Bi<sub>2</sub>Cd<sub>3</sub>Br<sub>2</sub> (space group P-1); r2SCAN+rVV10; average partial charge on cadmium by Bader partitioning 0.49 e; average partial charge on bismuth by Bader partitioning -0.15 e; average partial charge on bromine by Bader partitioning -0.59 e
MnUO4 (space group Cmmm); r2SCAN+U; mean atomic volume 13 Å³/atom [observed: MnUO4 (Imma): volume = 13.06 Å³/atom (diffraction)]